| compound | space group | functional | longitudinal speed of sound in a polycrystal [km/s] | transverse speed of sound in a polycrystal [km/s] | elastic Debye temperature [K] | measured |
|---|---|---|---|---|---|---|
| HgMg3TeSe3 | Amm2 | GGA-PBEsol | 3.679 | 1.732 | 190.4 | - |
| SnGe8C | Cm | GGA-PBEsol | 4.960 | 2.928 | 348.5 | - |
| BaSi2 | P4332 | r²SCAN | 5.089 | 3.035 | 339.9 | BaSi2 (Pnma): longitudinal speed of sound 4.1 km/s (measured sound velocity), Debye temperature 260 K |
| pyrite-type PbO2 | Pa-3 | r²SCAN | 4.912 | 2.524 | 359.0 | - |